First-principles data

| Formula | Symmetry | System | experiment | Method | Result |
|---|---|---|---|---|---|
| zincblende BP | - | uniaxial strain ε = -3.6% along [001] | unstrained BP (F-43m): thermal conductivity = 490 W/(m K) (295 K, time-domain thermoreflectance), thermal conductivity = 350 W/(m K) (300 K); unstrained BP (cubic, F-43m): thermal conductivity = 500 W/(m K) (298 K) | DFT (r2SCAN) | lowest zone-center optical phonon frequency (negative if imaginary) 835.9 cm-1; mean phonon thermal conductivity κ_ph at a temperature of 300 K 522.5 W/m-K; κ_L perpendicular to c at 300 K 525.4 W/m-K; phonon thermal conductivity along the c-axis at 300 K 516.6 W/m-K; lattice thermal conductivity (κ_xx + κ_yy + κ_zz)/3 at 300 K with one isotope per element 584.9 W/m-K |
| Cu3VS2Te2 | Cmm2 | - | - | PET-MAD-S 1.6 (machine-learned potential) | lowest zone-center optical phonon frequency (negative if imaginary) 67.48 cm-1; mean phonon thermal conductivity κ_ph at a temperature of 300 K 7.807 W/m-K; lattice thermal conductivity (κ_xx + κ_yy + κ_zz)/3 at 300 K with one isotope per element 7.997 W/m-K |
| InCuSe2 | R-3m | on the lattice of YCuSe2 | - | DFT (PBEsol) | lowest zone-center optical phonon frequency (negative if imaginary) 63.54 cm-1 |
| LaCdGa | P63/mmc, #194 | - | - | hybrid DFT (HSE06) | lowest zone-center optical phonon frequency (negative if imaginary) -134.1 cm-1 |
| Pb3SSe2 | C2/c, #15 | - | - | PET-OMAD-S (machine-learned potential) | lowest zone-center optical phonon frequency (negative if imaginary) 33.18 cm-1 |
| LaHfGe | P4/nmm | - | - | PET-OMat-S (machine-learned potential) | lowest zone-center optical phonon frequency (negative if imaginary) 72.98 cm-1 |
| PdIr7Si4 | I-42m, #121 | - | - | PET-OMat-S (machine-learned potential) | lowest zone-center optical phonon frequency (negative if imaginary) 80.43 cm-1 |
| LaLuSe3 | Pnma | - | - | r2SCAN+D3(BJ)-ATM | lowest zone-center optical phonon frequency (negative if imaginary) 28.85 cm-1; mean electronic dielectric constant ε_∞ 7.292; n_∞ (orientational average) 2.700 |
| W8Hg | I4/mmm, #139 | ε = +3.6% along [001], all other strain components zero | - | CHGNet 0.3.0 (machine-learned potential) | lowest zone-center optical phonon frequency (negative if imaginary) 49.90 cm-1 |
| Na2HgSiS2Se2 | Fmm2, #42 | - | - | hybrid DFT (HSE06) | lowest zone-center optical phonon frequency (negative if imaginary) 31.30 cm-1 |
| Si3Ge7 | R3m, #160 | - | - | Tersoff (force field) | lowest zone-center optical phonon frequency (negative if imaginary) 64.62 cm-1 |
| SiSn | R-3m, #166 | - | - | PET-OMat-S (machine-learned potential) | lowest zone-center optical phonon frequency (negative if imaginary) 44.18 cm-1 |